First-principles data

At the r2SCAN+rVV10 shifted to the HSE06 gap level, PuMnKTe$_3$ in P2$_1$/m, monoclinic shows an index of refraction at 589 nm along a principal axis tilted 37° from a of 2.48, a refractive index at 589 nm at 52° to the c axis of 2.93 and a b-axis refractive index at 589 nm of 3.10.

In experiments on CoPd3 (alloy, Fm-3m), the saturation moment per atom is 0.85 μB (magnetic induction). At the r2SCAN level, CoPd3 in P4/mmm shows a magnetization M of 0.75 μ_B/atom.

At the r2SCAN level, Cu$_2$AsS$_3$ in Cmc2$_1$, orthorhombic shows a formation enthalpy of -0.23 eV atom⁻¹.

According to r2SCAN, SnRh in C2/m, monoclinic has a formation enthalpy of -0.40 eV atom⁻¹.

At the HSE06+SOC level, conduction electrons in Mo$_3$Te$_2$Se$_2$S$_2$ in P3m1, trigonal shows an absolute Seebeck coefficient S(T = 600 K) at doping level N = 1e+18 cm⁻³ of 15 uV/K, an absolute Seebeck coefficient S(T = 600 K) at doping level N = 1e+19 cm⁻³ of 15 uV/K, an absolute Seebeck coefficient S(T = 600 K) at doping level N = 1e+20 cm⁻³ of 9 uV/K and an absolute Seebeck coefficient S(T = 600 K) at doping level N = 1e+21 cm⁻³ of -19 uV/K.

According to r2SCAN, Gd3Bi5O12 in I-43m (at 300 K) has a cubic-to-harmonic force ratio in percent at classical thermal displacements of 16, a percentage share of four-phonon interactions in the scattering of heat-conducting phonons of 8 and an off-diagonal contribution to lattice thermal conductivity in percent of 30.

According to r2SCAN+D4, ordered Zn$_{0.5}$Cd$_{0.5}$S in P4/mmm, tetragonal has a cell volume per atom of 18.2 Å3/atom.

According to r2SCAN+U, NiCeBa$_2$O$_5$ in Cmc2$_1$, orthorhombic has a splitting between the top valence band and the next same-spin band of 0.00 eV.

According to r2SCAN, ZnGeC in P$\bar{3}$, trigonal has a formation enthalpy of 0.07 eV atom⁻¹.

At the r2SCAN level, Ag3Fe(CN)6 in P-31m shows an electron effective mass of 2.80 m_e.

At the r2SCAN+rVV10 level, FeC$_6$O$_2$N$_6$H$_8$ in C2/m, monoclinic shows a hull distance of 306 meV atom⁻¹, a cohesive energy E$_c$ of 4.66 eV atom⁻¹ and a mass per unit volume of 1.73 g/cc.

When Ti (Im-3m) is measured, the volume is 17.68 Å³/atom (298 K, diffraction). At the rSCAN level, titanium in Im$\bar{3}$m, cubic shows a cell volume per atom of 17.2 Å3/atom.

At the r2SCAN+SOC level, p-type conduction in Ta$_4$Ca$_3$O$_{12}$F$_2$ in R$\bar{3}$m, rhombohedral shows an absolute Seebeck coefficient S(T = 300 K) at doping level N = 1e+18 cm⁻³ of 731 uV/K, an absolute Seebeck coefficient S(T = 300 K) at doping level N = 1e+19 cm⁻³ of 533 uV/K, an absolute Seebeck coefficient S(T = 300 K) at doping level N = 1e+20 cm⁻³ of 335 uV/K and an absolute Seebeck coefficient S(T = 300 K) at doping level N = 1e+21 cm⁻³ of 142 uV/K.

According to r2SCAN+rVV10, stannite-type silver zinc tin sulfide (110) on a wurtzite-stannite Cu$_2$CdSiS$_4$ (010) substrate has an ideal work of separation of 0.47 J/m², a closest atomic contact across the interface of 2.27 Å and an interfacial dipole of 0.25 eV.

At the r2SCAN+U level, monoclinic dibarium titanate shows a G of 31 GPa and a modulus of elasticity in tension of 82 GPa.

According to LDA, AlPt$_6$Zr in P4/mmm, tetragonal (remark: doubtful: it includes the strain energy of another functional's geometry) has a formation enthalpy of -0.90 eV atom⁻¹.